{"compound": "Cmcm HfTe5(010) on P2/c GdTaO4(010)", "method": "r²SCAN+rVV10", "remark": "this method failed a lab check: work of separation", "interfacial work of separation [J m-2]": 0.29}
{"compound": "LuBi2O4Cl", "space_group": "P4/mmm, tetragonal", "method": "DFT-r2SCAN", "E_hull [meV/atom]": 0.0, "E_coh [eV per atom]": 4.90, "theoretical density [g/cm³]": 8.76, "formation enthalpy with spin-orbit coupling [eV per atom]": -2.099}
{"compound": "Ni3In", "space_group": "Pm-3m, cubic", "method": "DFT-PBEsol", "lowest zone-center optical phonon frequency (negative if imaginary) [cm⁻¹]": 133.0}
{"compound": "W3Se2S12", "space_group": "P1, triclinic", "method": "r²SCAN+D4", "theoretical direct band gap [eV]": 1.23}
{"compound": "GdTbAg2S4", "space_group": "Cmm2", "method": "DFT-r2SCAN", "hole effective mass along c [m0]": 0.71, "mh* along a [m0]": 0.75, "hole effective mass along [010] [m0]": 0.78}
{"compound": "BaV3O8", "space_group": "P21/m, monoclinic", "method": "DFT-HSE06", "theoretical energy of the lowest unoccupied state relative to the highest occupied state [eV]": 2.984, "max. atomic spin moment ms [Bohr magnetons]": 0.757}
{"compound": "GdPd", "space_group": "Cmcm", "method": "BEEF-vdW", "volume per atom [A^3/atom]": 23.9, "expt.": "volume 22.41 Å³/atom (diffraction)"}
{"compound": "La4YAu5", "space_group": "P4/mmm", "method": "DFT-r2SCAN", "bulk resistivity times mean free path along the axis where the product is largest [×10⁻¹⁶ Ω m²]": 21.4}
{"compound": "InGa2PAs2", "space_group": "I-4m2", "method": "DFT-r2SCAN", "volume per atom [A^3/atom]": 23.7}
{"compound": "TbInGe2O7", "space_group": "C2/c, monoclinic", "method": "DFT-r2SCAN", "K0 [GPa]": 139}
{"compound": "ScTa4C4", "space_group": "C2/m, monoclinic", "method": "DFT-r2SCAN", "formation energy [eV per atom]": -0.77}
{"compound": "tetragonal Nb4N5(100)/hexagonal InN(0001)B interface, coincidence cell 2", "method": "r²SCAN+rVV10", "remark": "this method failed a lab check: work of separation", "interfacial work of separation [J m-2]": 3.36}
{"compound": "RhCo3Ni2Ga6", "space_group": "I4/mmm, tetragonal", "method": "DFT-r2SCAN", "remark": "doubtful", "lowest zone-center optical phonon frequency (negative if imaginary) [cm⁻¹]": 102.8}
{"compound": "Ca2NbO3", "space_group": "C2/m", "method": "DFT-HSE06", "remark": "doubtful: a missing or small moment may come from starting with too little spin, or none", "theoretical bandgap [eV]": 0.00}
{"compound": "hexagonal NbSi2(0001)/rhombohedral KNdS2(0001) interface", "method": "r²SCAN+rVV10", "closest atomic contact across the interface [Å]": 3.29, "interface dipole Δ [eV]": 1.66}
{"compound": "ZrCoIrGa", "space_group": "F-43m, cubic", "method": "DFT-r2SCAN", "Bader partial charge averaged over Zr sites [e]": 1.64, "Bader partial charge averaged over Co sites [e]": -0.21, "Bader partial charge averaged over Ir sites [e]": -1.72, "Bader partial charge averaged over Ga sites [e]": 0.29}
{"compound": "La3BiO7", "space_group": "Cmcm, orthorhombic", "method": "DFT-r2SCAN", "average self-force constant of La [N/m]": 180, "average self-force constant of Bi [N/m]": 451, "average self-force constant of O [N/m]": 139}
{"compound": "ordered Cd0.25Zn0.75Se", "space_group": "P-4m2, tetragonal", "method": "r²SCAN+rVV10 and r²SCAN", "highest longitudinal piezoelectric constant e [C/m²]": 0.13, "piezoelectric coefficient d33 maximized over crystal orientation [pC/N]": 2.0, "largest shear component of the piezoelectric strain tensor [pC/N]": 4.1, "magnitude of the hydrostatic piezoelectric strain constant [pC/N]": 0.0, "maximum longitudinal piezoelectric voltage coefficient [mV m/N]": 23.8, "maximum thickness-mode electromechanical coupling coefficient k_t² [%]": 0.2}
{"compound": "Tl2Ge2S5", "space_group": "C2/c", "method": "r²SCAN+rVV10", "rigidity modulus [GPa]": 9.8, "Young's modulus (Y) [GPa]": 25.6, "Poisson's ratio (μ)": 0.31, "theoretical density [g/cm³]": 5.06, "bulk modulus [GPa]": 21.8, "A^U": 0.76, "expt.": "Tl2Ge2S5 (monoclinic): density 4.96 g/cm³ (directly measured density)"}
{"compound": "GeO2", "space_group": "Pna21, orthorhombic", "system": "evaluated at temperature T = 300 K", "method": "DFT-r2SCAN", "frequency ω at which the normalized cumulative κL of 100 nm grains reaches 50% [cm⁻¹]": 76, "frequency ω at which the normalized cumulative κL of 100 nm grains reaches 90% [cm⁻¹]": 205}
{"compound": "Sc2Pt9Zn", "space_group": "P4/mmm, tetragonal", "method": "DFT-r2SCAN", "L* value": 81, "CIELAB a*": -2, "CIE b*": -6, "CIELAB chroma C*": 7}
{"compound": "ZrNbSe4", "system": "Sb substituting for Zr in a sheet, 1 in 6", "method": "DFT-HSE06", "theoretical max. energy gap near EF [eV]": 0.389, "theoretical energy of the lowest unoccupied state relative to the highest occupied state [eV]": 0.000}
{"compound": "film of Zn(0001) on fluorite-type BaF2(110)", "method": "r²SCAN+rVV10", "remark": "this method failed a lab check: a work of adhesion's change between two substrates", "interfacial work of separation [J m-2]": 0.430, "work of adhesion Wad (at most 2γ_metal) [J m-2]": 0.426, "contact angle [degrees]": 105}
{"compound": "NaBaAgSiTe4(001) slab", "space_group": "I-4, tetragonal", "method": "DFT-r2SCAN", "specific surface energy [J m-2]": 0.34}